Calculated properties

Crystal; Space group; System; Method; Remark; Result; measured
B1 InN; -; -; DFT (PBEsol); -; "unit-cell edge length a 4.640 Å; mass density 8.563 g cm⁻³; ⟨dNN⟩ 2.320 Å; mean separation ⟨d⟩ between indium and its 6 closest neighbors 2.320 Å"; InN (P63mc): density 6.88 g/cm³
trigonal InGaAlP3; P3m1, No. 156; -; DFT (PBEsol); -; "unit-cell edge length a 3.952 Å; lattice parameter c 9.723 Å; mass density 3.844 g cm⁻³; ⟨dNN⟩ 2.386 Å; shortest Ga nearest-neighbour distance 2.365 Å; maximum first-shell Ga–neighbour separation r_max 2.401 Å"; -
tetragonal Hf2ZrC3; I4/mmm, No. 139; -; DFT (PBEsol); -; "unit-cell edge length a 3.272 Å; lattice parameter c 13.88 Å; mass density 10.82 g cm⁻³; ⟨dNN⟩ 2.300 Å"; -
ScInAlN3; P3m1; -; DFT (PBEsol); -; "unit-cell edge length a 3.120 Å; lattice parameter c 7.607 Å; mass density 5.923 g cm⁻³; ⟨dNN⟩ 2.169 Å"; -
3R-CuInO2; -; at 1.5 GPa; DFT (PBEsol); -; "unit-cell edge length a 3.280 Å; lattice parameter c 17.26 Å; mass density 6.519 g cm⁻³; ⟨dNN⟩ 1.906 Å; shortest In nearest-neighbour distance 2.169 Å; maximum first-shell In–neighbour separation r_max 2.169 Å"; CuInO2 (3-layer polytype, R-3m) at ambient pressure: a = 3.29, c = 17.39 Å (powder)
L12 ScAl3; -; +1.6% biaxial strain in the (111) plane; DFT (PBEsol); -; "unit-cell edge length a 4.106 Å; mass density 3.021 g cm⁻³; ⟨dNN⟩ 2.881 Å; shortest Sc nearest-neighbour distance 2.881 Å; maximum first-shell Sc–neighbour separation r_max 2.925 Å; strain component in the direction normal to (111) -0.709 %"; "unstrained ScAl3 (Cu3Au type, Pm-3m): a = 4.1 Å; unstrained ScAl3 (Pm-3m): density 3.032 g/cm³ (X-ray density)"
hexagonal Li3As; P6_3/mmc, No. 194; +3% uniaxial strain along [0001]; DFT (PBEsol); -; "unit-cell edge length a 4.353 Å; lattice parameter c 8.011 Å; mass density 2.419 g cm⁻³; ⟨dNN⟩ 2.575 Å; shortest Li nearest-neighbour distance 2.513 Å; maximum first-shell Li–neighbour separation r_max 2.862 Å"; "unstrained Li3As (Na3As type, P63/mmc): a = 4.387, c = 7.81 Å; unstrained Li3As (hexagonal, P63/mmc): density 2.42 g/cm³ (calculated density)"
beta-brass (CuZn); -; -1% biaxial strain in the (111) plane; DFT (PBEsol); -; "unit-cell edge length a 2.895 Å; mass density 8.822 g cm⁻³; ⟨dNN⟩ 2.498 Å; shortest Cu nearest-neighbour distance 2.498 Å; maximum first-shell Cu–neighbour separation r_max 2.535 Å; strain component in the direction normal to (111) 0.644 %"; "unstrained CuZn (CsCl type, Pm-3m): a = 2.945 Å; unstrained CuZn (zhanghengite, Pm-3m): density 8.32 g/cm³ (calculated from X-ray cell)"
B2AsSb; R3m; -; DFT (PBEsol); -; "unit-cell edge length a 3.546 Å; lattice parameter c 17.41 Å; mass density 5.738 g cm⁻³; ⟨dNN⟩ 2.116 Å; shortest As nearest-neighbour distance 2.055 Å; maximum first-shell As–neighbour separation r_max 2.149 Å"; -
rhombohedral InAlN2; R-3m, No. 166; +1% biaxial strain in the (0001) plane; DFT (PBEsol); -; "unit-cell edge length a 3.106 Å; lattice parameter c 15.22 Å; mass density 6.652 g cm⁻³; ⟨dNN⟩ 2.152 Å; shortest Al nearest-neighbour distance 2.103 Å; maximum first-shell Al–neighbour separation r_max 2.103 Å"; -
fcc Ca; Fm-3m; -; DFT (PBEsol); -; "unit-cell edge length a 5.457 Å; mass density 1.638 g cm⁻³; ⟨dNN⟩ 3.859 Å; mean separation ⟨d⟩ between calcium and its 12 closest neighbors 3.859 Å"; a = 5.58 Å, density 1.54 g/cm³ (given as relative density)
A7 Sb; -; at 1 GPa; DFT (PBEsol); -; "unit-cell edge length a 4.304 Å; lattice parameter c 10.90 Å; mass density 6.935 g cm⁻³; ⟨dNN⟩ 2.927 Å; shortest Sb nearest-neighbour distance 2.927 Å; maximum first-shell Sb–neighbour separation r_max 3.246 Å"; "Sb (hexagonal, R-3m) at ambient pressure: density 6.684 g/cm³ (298 K); Sb (rhombohedral, R-3m) at ambient pressure: a = 4.307, c = 11.273 Å (hexagonal axes)"
orthorhombic Cs2PbO3; Cmc2_1, No. 36; at 4 GPa; DFT (PBEsol); -; "unit-cell edge length a 10.96 Å; unit-cell edge length b 7.547 Å; lattice parameter c 5.939 Å; mass density 7.047 g cm⁻³; ⟨dNN⟩ 2.337 Å; shortest Cs nearest-neighbour distance 2.814 Å"; Cs2PbO3 (Cmc21): a = 11.32, b = 7.84, c = 6.05 Å (on the paper's own axes)
trigonal ScAlN2; P3m1, No. 156; -; DFT (PBEsol); -; "unit-cell edge length a 3.326 Å; lattice parameter c 5.102 Å; mass density 3.396 g cm⁻³; ⟨dNN⟩ 1.939 Å; shortest N nearest-neighbour distance 1.884 Å; maximum first-shell N–neighbour separation r_max 2.144 Å"; -
bcc Mo; -; W_Mo defect, 1 in 32; DFT (PBE); -; "unit-cell edge length a 3.163 Å; average distance from the impurity site to the 8 nearest atoms 2.742 Å; volume change per atom 0.071 %"; -
chalcopyrite CuAlTe2; -; -; DFT (PBEsol); -; "unit-cell edge length a 6.001 Å; lattice parameter c 11.95 Å; mass density 5.334 g cm⁻³; ⟨dNN⟩ 2.574 Å; minimum interatomic distance 2.553 Å"; a = 5.976, c = 11.8 Å (chalcopyrite, 298 K), density 5.5 g/cm³ (chalcopyrite)
A15 Nb3Sn; Pm-3n, No. 223; -; DFT (PBEsol); -; "unit-cell edge length a 5.255 Å; mass density 9.093 g cm⁻³; ⟨dNN⟩ 2.705 Å; mean separation ⟨d⟩ between tin and its 12 closest neighbors 2.938 Å"; a = 5.29 Å, density 8.95 g/cm³ (Cr3Si type)
rock-salt SrS; Fm-3m, No. 225; at 6 GPa; DFT (PBEsol); -; "unit-cell edge length a 5.787 Å; mass density 4.101 g cm⁻³; ⟨dNN⟩ 2.894 Å; shortest Sr nearest-neighbour distance 2.894 Å; maximum first-shell Sr–neighbour separation r_max 2.894 Å; volumetric strain -8.813 %"; SrS (Fm-3m) at ambient pressure: a = 6.02 Å (298 K), density 3.643 g/cm³
WMo3S2Se6; Cm; Cr substituting for Mo (site 1 of 3), 1 in 6; PBE+D3(BJ); doubtful; "unit-cell edge length a 25.79 Å; unit-cell edge length b 3.233 Å; lattice parameter c 5.598 Å; average distance from the impurity site to the 6 nearest atoms 2.409 Å; volume change per atom -0.924 %"; -
CrB-type CaSi; -; -; DFT (PBEsol); -; "unit-cell edge length a 4.481 Å; unit-cell edge length b 10.65 Å; lattice parameter c 3.866 Å; mass density 2.453 g cm⁻³; ⟨dNN⟩ 2.742 Å"; a = 4.59, b = 10.795, c = 3.91 Å (diffraction, on the paper's own axes), density 2.32 g/cm³ (orthorhombic)
tetragonal MgZnO2; P4/mmm, No. 123; +2.4% biaxial strain in the (110) plane; DFT (PBEsol); -; "unit-cell edge length a 3.010 Å; lattice parameter c 4.340 Å; mass density 5.144 g cm⁻³; ⟨dNN⟩ 2.082 Å; shortest Mg nearest-neighbour distance 2.082 Å; maximum first-shell Mg–neighbour separation r_max 2.174 Å"; -
NiAs-type ScTe; P6_3/mmc, No. 194; -; DFT (PBEsol); -; "unit-cell edge length a 4.035 Å; lattice parameter c 6.961 Å; mass density 5.840 g cm⁻³; ⟨dNN⟩ 2.908 Å"; a = 4.12, c = 6.748 Å (NiAs type, 298 K), density 5.65 g/cm³ (hexagonal, 298 K)
Cd2AsPSe6; R3; -; rVV10; -; "unit-cell edge length a 6.688 Å; lattice parameter c 20.17 Å; mass density 5.129 g cm⁻³; ⟨dNN⟩ 2.414 Å; avg. interlayer spacing 6.725 Å"; -
tetragonal YRu2Ge2; I4/mmm, No. 139; -; DFT (PBEsol); -; "unit-cell edge length a 4.206 Å; lattice parameter c 9.794 Å; mass density 8.365 g cm⁻³; ⟨dNN⟩ 2.575 Å"; a = 4.225, c = 9.837 Å (CeAl2Ga2 type)
B2 CoAl; Pm-3m, No. 221; at 5 GPa; DFT (PBEsol); -; "unit-cell edge length a 2.800 Å; mass density 6.501 g cm⁻³; ⟨dNN⟩ 2.425 Å; shortest Al nearest-neighbour distance 2.425 Å; maximum first-shell Al–neighbour separation r_max 2.425 Å; volumetric strain -2.419 %"; "CoAl (B2, Pm-3m) at ambient pressure: a = 2.863 Å; CoAl (Pm-3m) at ambient pressure: density 6.1 g/cm³"
Al2GaPSb2; I-4m2; -; r2SCAN meta-GGA; -; "unit-cell edge length a 4.194 Å; lattice parameter c 17.73 Å; mass density 4.240 g cm⁻³; ⟨dNN⟩ 2.535 Å; mean separation ⟨d⟩ between aluminum and its 4 closest neighbors 2.543 Å"; -
monoclinic InGaAs2; Cm, No. 8; -; DFT (PBEsol); -; "unit-cell edge length a 7.192 Å; unit-cell edge length b 4.152 Å; lattice parameter c 7.220 Å; mass density 5.461 g cm⁻³; ⟨dNN⟩ 2.498 Å; mean separation ⟨d⟩ between arsenic and its 4 closest neighbors 2.548 Å"; -
rhombohedral LiPF6; R-3, No. 148; -; DFT (PBEsol); doubtful; unit-cell edge length a 4.917 Å; a = 4.932, c = 12.65 Å (rhombohedral, hexagonal axes)
NbW2S4Se2; Cm; -; PBE+D3(BJ); -; "unit-cell edge length a 12.16 Å; unit-cell edge length b 3.254 Å; lattice parameter c 9.667 Å; lattice parameter β (conventional cell) 120.1 °"; -
Heusler HfNi2Sn; -; -; r2SCAN meta-GGA; -; "unit-cell edge length a 6.222 Å; mass density 11.43 g cm⁻³; ⟨dNN⟩ 2.694 Å"; a = 6.24 Å (diffraction), density 11.35 g/cm³ (AlCu2Mn type, powder, X-ray density)
cassiterite (SnO2); -; +0.75% biaxial strain in the (001) plane; DFT (PBEsol); -; "unit-cell edge length a 4.811 Å; lattice parameter c 3.204 Å; mass density 6.748 g cm⁻³; ⟨dNN⟩ 2.074 Å; shortest Sn nearest-neighbour distance 2.074 Å; maximum first-shell Sn–neighbour separation r_max 2.085 Å"; "unstrained SnO2 (P42/mnm): a = 4.737, c = 3.201 Å (diffraction); unstrained SnO2 (tetragonal, P42/mnm): density 6950 kg/m³ (293 K)"
ScBiFe2O6; R3; spins ferromagnetic; DFT-LDA; -; "unit-cell edge length a 5.232 Å; lattice parameter c 13.38 Å; mass density 7.248 g cm⁻³; ⟨dNN⟩ 1.966 Å"; -